Calculated properties

| crystal | space group | case | experiment | method | volume [Å³ per atom] |
|---|---|---|---|---|---|
| C$_{12}$H$_{12}$N$_2$Te$_2$ | P-1, #2 | +2.4% strain applied along the [001] axis | unstrained C12H12N2Te2 (P-1): volume = 11.63 Å³/atom (93 K, diffraction) | r2SCAN+D3(BJ) | 11 |
| TiNb2Si6 | C222 | - | - | DFT-PBEsol | 14 |
| Pd$_3$Sn | Pmmn, #59 | - | Pd3Sn (Pm-3m): volume = 15.61 Å³/atom (diffraction) | DFT-r2SCAN | 16 |
| Bi4Te3 | R-3m | - | - | r2SCAN+rVV10 | 35 |
| CuMgPtO$_4$ | Imma, #74 | - | - | r2SCAN+U | 11 |
| Sc$_2$GaN$_3$ | P2/m, #10 | - | - | DFT (LDA) | 10 |
| C | C2/m, #12 | - | C (Fd-3m): volume = 5.67 Å³/atom (293 K, diffraction) | DFT-PBEsol | 6 |
| K2ZrTaS6 | Fm-3m | - | - | DFT-PBEsol | 24 |
| Ge$_3$Si$_5$ | P-4m2, #115 | +3.6% (110) biaxial strain | - | PET-OMat-S (machine-learned potential) | 22 |
| B$_3$AlSb$_3$As | Pmm2, #25 | - | - | DFT-r2SCAN | 19 |
| RbCdBiI6 | P312 | - | - | DFT-PBEsol | 46 |
| rutile-type SiO$_2$ | - | - | volume = 7.75 Å³/atom (diffraction) | DFT-r2SCAN | 8 |
| Ni$_3$Mn$_2$Nb(PO$_4$)$_6$ | P1, #1 | - | - | r2SCAN+U | 12 |
| C$_{10}$H$_{12}$La$_2$O$_{16}$ | P2$_1$/c, #14 | - | - | r2SCAN+rVV10 | 10 |
| infinite-layer SrCuO$_2$ | P4/mmm, #123 | - | - | DFT-r2SCAN | 13 |
| Sc7TaB16 | P6/mmm | - | - | DFT-r2SCAN | 10 |
| NaLi2ScBr6 | C2 | - | - | r2SCAN+rVV10 | 26 |
| WZnAl2 | I-4m2 | at 15 GPa | - | LDA+SOC | 13 |
| PtAsTe | P2$_1$3, #198 | - | - | DFT-r2SCAN | 21 |
| Na$_2$CrTiSe$_4$ | P2/m, #10 | - | - | DFT-r2SCAN | 21 |
| Ti$_3$NbMoAl | I4/mmm, #139 | - | - | DFT-r2SCAN | 17 |
| Ni$_2$SiO$_4$ | Fd-3m, #227 | -1.6% (110) biaxial strain | unstrained Ni2SiO4 (Fd-3m): volume = 9.30 Å³/atom (296 K, diffraction) | SevenNet-0 (machine-learned potential) | 9 |
| Y$_3$NiRh$_2$ | P4/mmm, #123 | - | - | DFT-r2SCAN | 20 |
| Hf$_2$PtSe$_3$Te$_3$ | Cm, #8 | -1% strain applied along the [010] axis | - | rVV10 | 27 |